CaIn2 [No. 194] / anisotropic Eliashberg theory in r2SCAN / Tc (anisotropic Eliashberg, r2SCAN): 0.0 K
zinc-blende CdS [F-43m], -0.75% biaxial strain in the (111) plane / DFT-PBEsol (remark: doubtful) / εs: 9.8; vs expt.: unstrained CdS (wurtzite, zincblende): static permittivity = 8.9 (300 K)
Y2ScGe2 [No. 127] / r2SCAN, from the Fermi surface / average plasma frequency: 2.50 eV
Sn2GeSSe5, In substituting for Sn (next to 2 S and 4 Se) in a sheet, 7.14% In / DFT-PBEsol / vertical distance between the top and bottom atoms: 3.307 Å / average distance from the dopant site to its 6 nearest neighbors: 2.699 Å / areal strain based on area per atom: -0.387 %
Cr8Al3B6 [No. 65] / DFT (r2SCAN) / volume per atom: 9.8 Å³ per atom
zinc-blende ZnO, -1% (001) biaxial strain / WC / volume per atom: 11.7 Å³ per atom; vs expt.: unstrained ZnO (P63mc): volume = 11.80 Å³/atom (diffraction)
half-Heusler ScNiSb, at 10 GPa / LDA+SOC (remark: doubtful: the gap is so narrow that the bands may be inverted) / electron band mass: 0.78 m_e
KIn2Br3 [No. 63] / hybrid DFT (HSE06) / calculated minimum direct band gap: 2.12 eV